First-principles data

| crystal | symmetry | functional | result | experiment |
|---|---|---|---|---|
| In$_{4}$CrBr$_{7}$ | C2/m, monoclinic | r2SCAN+U+rVV10 | Cr magnetic moment 3.28 Bohr magnetons | - |
| RbUPuO$_{6}$ | C2/m, monoclinic | r2SCAN+U | Pu magnetic moment 2.76 Bohr magnetons | - |
| LiZnVF$_{6}$ | P321, trigonal | r2SCAN+U | V magnetic moment 1.53 Bohr magnetons | - |
| HfTaRu$_{2}$ | Fm-3m, cubic | r2SCAN | Ru magnetic moment 0.20 Bohr magnetons | - |
| YbIn$_{2}$O(BO$_{3}$)$_{2}$ | C2, monoclinic | r2SCAN | Yb magnetic moment 0.42 Bohr magnetons | - |
| C14 NbCo2 | P63/mmc | r2SCAN | Nb magnetic moment 0.34 Bohr magnetons | - |
| Ag$_{2}$MnTe$_{3}$ | C2/c, monoclinic | r2SCAN+rVV10 | Mn magnetic moment 3.95 Bohr magnetons | - |
| Zr$_{2}$CoNi$_{6}$ | C2/m, monoclinic | r2SCAN | Zr magnetic moment -0.10 Bohr magnetons; Co magnetic moment 1.48 Bohr magnetons | - |
| RbMnUS$_{3}$ | Cmcm, orthorhombic | r2SCAN+rVV10 | Mn magnetic moment 3.84 Bohr magnetons; U magnetic moment -2.22 Bohr magnetons | - |
| Co$_{2}$FeAl | P4/mmm, tetragonal | r2SCAN | Co magnetic moment 1.33 Bohr magnetons; Fe magnetic moment 3.00 Bohr magnetons; Al magnetic moment -0.08 Bohr magnetons | CoFe0.5Al0.5 (Pm-3m): ordered moment = 1.28 μB (film, 10 nm, for Co, 300 K, XMCD sum rules), ordered moment = 2.68 μB (film, 10 nm, for Fe, 300 K, XMCD sum rules) |
| orthorhombic barium plutonate | - | r2SCAN+U | Pu magnetic moment 3.57 Bohr magnetons | - |
| NbVSe$_{5}$ | P2$_{1}$/m, monoclinic | r2SCAN+rVV10 | Nb magnetic moment 0.06 Bohr magnetons; V magnetic moment 1.58 Bohr magnetons | - |
| LiPu$_{2}$Cl$_{6}$ | P2$_{1}$/c, monoclinic | r2SCAN+rVV10 | Pu magnetic moment 5.13 Bohr magnetons | - |
| Fe$_{5}$Rh$_{6}$Cu | Cmmm, orthorhombic | r2SCAN | Cu magnetic moment 0.04 Bohr magnetons | - |
| TiFeCo6 | P4/mmm | r2SCAN | Ti magnetic moment -0.70 Bohr magnetons; Fe magnetic moment 3.02 Bohr magnetons | - |
| Ra$_{2}$LuIrO$_{6}$ | Fm-3m, cubic | r2SCAN | Ir magnetic moment 0.83 Bohr magnetons; O magnetic moment 0.13 Bohr magnetons | - |